At the r2SCAN+rVV10 shifted to the HSE06 gap level, Fr₃H₂Cl (P3̄m1) shows an ordinary-ray index of refraction at a wavelength of 589 nm of 1.77 and an index of refraction for c-polarized light (589 nm) of 1.78.
At the r2SCAN shifted to the HSE06 gap level, RbSc(CO₃)₂ (C2/c) shows a refractive index at 27° from [001] at a wavelength of 589 nm of 1.59, a refractive index at 589 nm for light polarized along b of 1.69 and a real part of the refractive index at 589 nm with the electric field 47° off the a axis of 1.73.
According to r2SCAN+rVV10 shifted to the HSE06 gap, Tl3Y2USe6 (C2/m) has a principal refractive index at 589 nm (25° from b) of 2.46, a real part of the refractive index at 589 nm with the electric field 25° off the a axis of 2.49 and a RI (λ = 589 nm, ⊥ ab plane) of 2.95.
According to r2SCAN+rVV10 shifted to the HSE06 gap, CsGaBr₃ (P2₁/c) has a refractive index at 589 nm for light polarized along b of 1.84, a principal refractive index at 589 nm (axis close to the bc-plane normal) of 1.85 and a refractive index at 6° from [001] at a wavelength of 589 nm of 1.86.
At the r2SCAN shifted to the HSE06 gap level, Li3Ce2US6 (C2/m) shows a refractive index at 589 nm for light polarized along b of 2.04, a RI at 589 nm (along a) of 2.09 and a RI (λ = 589 nm, ⊥ ab plane) of 2.39.
At the r2SCAN shifted to the HSE06 gap level, Na₃In₃RhO₈ (R3̄m) shows an ordinary-ray index of refraction at a wavelength of 589 nm of 2.17 and an index of refraction for c-polarized light (589 nm) of 2.13.
According to r2SCAN+U shifted to the HSE06 gap, Sr₃LaCr₂Mo₂O₁₂ (Pm) has a refractive index at 14° from [001] at a wavelength of 589 nm of 2.14, a refractive index at 589 nm for light polarized along b of 2.18 and a real part of the refractive index at 589 nm with the electric field 14° off the a axis of 2.19.
At the r2SCAN shifted to the HSE06 gap + spin-orbit coupling level, Cs4BeBi2 (R-3m) shows an ordinary-ray index of refraction at a wavelength of 589 nm of 2.66 and an index of refraction for c-polarized light (589 nm) of 3.47.
At the r2SCAN+U shifted to the HSE06 gap level, Cs₂CaU₂O₇ (I4/mmm) shows an ordinary-ray index of refraction at a wavelength of 589 nm of 1.94 and an index of refraction for c-polarized light (589 nm) of 2.02.
According to r2SCAN+rVV10 shifted to the HSE06 gap, Sr₂GeBr₆ (P2₁/c) has a real part of the refractive index at 589 nm with the electric field 17° off the a axis of 2.10, a refractive index at 17° from [001] at a wavelength of 589 nm of 2.12 and a refractive index at 589 nm for light polarized along b of 2.13.
According to r2SCAN shifted to the HSE06 gap, Na₂HoSbS₄ (P2/m) has a refractive index at 589 nm for light polarized nearly perpendicular to the ab plane of 2.67, a refractive index at 589 nm for light polarized along b of 3.03 and a real part of the refractive index at 589 nm with the electric field 5° off the a axis of 3.08.
At the r2SCAN+U shifted to the HSE06 gap level, KFeCr2O8 (C2/m) shows a refractive index at 41° from [001] at a wavelength of 589 nm of 2.18, a real part of the refractive index at 589 nm with the electric field 36° off the a axis of 2.20 and a refractive index at 589 nm for light polarized along b of 2.26.
At the r2SCAN+rVV10 shifted to the HSE06 gap level, C₁₀H₇Br₅O₂ (Cc) shows a real part of the refractive index at 589 nm with the electric field 28° off the a axis of 1.70, a refractive index at 589 nm for light polarized along b of 1.95 and a refractive index at 29° from [001] at a wavelength of 589 nm of 1.97.
At the r2SCAN+rVV10 shifted to the HSE06 gap level, C₁₂H₁₂Br₄O₂ (C2/c) shows a refractive index at 589 nm for light polarized nearly perpendicular to the ab plane of 1.76, a refractive index at 589 nm for light polarized along b of 1.78 and a real part of the refractive index at 589 nm with the electric field 8° off the a axis of 1.92.
According to r2SCAN shifted to the HSE06 gap, Cs₂HfMo₃O₁₂ (C2/c) has an index of refraction for c-polarized light (589 nm) of 1.84, a refractive index at 589 nm for light polarized along b of 1.88 and an index of refraction for 589 nm light polarized perpendicular to the bc-plane of 1.90.
At the r2SCAN+rVV10 shifted to the HSE06 gap level, indium monofluoride (Aem2) shows a RI at 589 nm (along a) of 2.74, a refractive index at 589 nm for light polarized along b of 3.75 and an index of refraction for c-polarized light (589 nm) of 3.74.
According to r2SCAN+rVV10 shifted to the HSE06 gap, C₁₃H₁₇FO₂ (C2) has a principal refractive index at 589 nm (axis close to the bc-plane normal) of 1.57, a refractive index at 589 nm for light polarized along b of 1.67 and a refractive index at 5° from [001] at a wavelength of 589 nm of 1.73.
According to r2SCAN+U shifted to the HSE06 gap, TlPbCeBr6 (P-31c) has an ordinary-ray index of refraction at a wavelength of 589 nm of 1.85 and an index of refraction for c-polarized light (589 nm) of 1.82.
At the r2SCAN+rVV10 shifted to the HSE06 gap level, BaSnS2 (Pmn21) shows a RI at 589 nm (along a) of 3.48, a refractive index at 589 nm for light polarized along b of 3.08 and an index of refraction for c-polarized light (589 nm) of 2.73.
At the r2SCAN+rVV10 shifted to the HSE06 gap level, C20H10Cl2N2 (C2/c) shows a real part of the refractive index at 589 nm with the electric field 26° off the a axis of 1.57, a refractive index at 21° from [001] at a wavelength of 589 nm of 2.29 and a refractive index at 589 nm for light polarized along b of 2.75.
According to r2SCAN shifted to the HSE06 gap, ZnMnS₂ (R3m) has an ordinary-ray index of refraction at a wavelength of 589 nm of 2.43 and an index of refraction for c-polarized light (589 nm) of 2.39.
According to r2SCAN+rVV10 shifted to the HSE06 gap, silver cyanate (P2₁/m) has a real part of the refractive index at 589 nm with the electric field 23° off the a axis of 1.74, a refractive index at 589 nm for light polarized along b of 1.80 and a refractive index at 20° from [001] at a wavelength of 589 nm of 2.21.
At the r2SCAN+rVV10 shifted to the HSE06 gap level, RbCuHfSe₃ (P2₁/m) shows a real part of the refractive index at 589 nm with the electric field 27° off the a axis of 2.59, a refractive index at 50° from [001] at a wavelength of 589 nm of 3.08 and a refractive index at 589 nm for light polarized along b of 3.16.
At the r2SCAN+rVV10 shifted to the HSE06 gap level, CaLa₂Se₄ (I4̄2d) shows an ordinary-ray index of refraction at a wavelength of 589 nm of 2.96 and an index of refraction for c-polarized light (589 nm) of 2.99.
According to r2SCAN shifted to the HSE06 gap, TlInS2 (R-3m) has an ordinary-ray index of refraction at a wavelength of 589 nm of 3.14 and an index of refraction for c-polarized light (589 nm) of 3.76. In the lab, TlInS2 (C2/c) shows a refractive index of 2.56 (in the basal plane, 300 K, Wemple-DiDomenico fit to the index from reflection and transmission).
At the r2SCAN shifted to the HSE06 gap level, Rb₂KHgF₆ (P1̄) shows an index of refraction at 589 nm for light polarized almost perpendicular to the ac-plane of 1.45, a real part of the refractive index at 589 nm with the electric field 30° off the a axis of 1.64 and a refractive index at 31° from [001] at a wavelength of 589 nm of 1.65.
At the r2SCAN+U+rVV10 shifted to the HSE06 gap level, CoSb₂F₈ (C2/m) shows a real part of the refractive index at 589 nm with the electric field 23° off the a axis of 1.59, a refractive index at 589 nm for light polarized along b of 1.64 and a refractive index at 36° from [001] at a wavelength of 589 nm of 1.66.
According to r2SCAN+rVV10 shifted to the HSE06 gap, K₂UNp₂Se₆ (C2/m) has a real part of the refractive index at 589 nm with the electric field 28° off the a axis of 3.16, a RI (λ = 589 nm, ⊥ ab plane) of 2.18 and a principal refractive index at 589 nm (28° from b) of 2.64.
According to r2SCAN+U shifted to the HSE06 gap, FeTiRuO₆ (P3̄1c) has an ordinary-ray index of refraction at a wavelength of 589 nm of 3.21 and an index of refraction for c-polarized light (589 nm) of 3.07.
According to r2SCAN+rVV10 shifted to the HSE06 gap, K₂DyHoSe₄ (P2/m) has a RI (λ = 589 nm, ⊥ ab plane) of 2.31, a refractive index at 589 nm for light polarized along b of 2.48 and a RI at 589 nm (along a) of 2.48.
At the r2SCAN shifted to the HSE06 gap level, NaAgZrS3 (P21/m) shows a refractive index at 38° from [001] at a wavelength of 589 nm of 2.51, a refractive index at 589 nm for light polarized along b of 2.86 and a real part of the refractive index at 589 nm with the electric field 52° off the a axis of 2.87.
At the r2SCAN+rVV10 shifted to the HSE06 gap level, C₂₂H₂₄Cl₂Cu₂F₂N₄O₁₂ (P1̄) shows a principal refractive index at 589 nm (36° from b) of 1.55, a real part of the refractive index at 589 nm with the electric field 23° off the a axis of 1.99 and a refractive index at 47° from [001] at a wavelength of 589 nm of 2.01.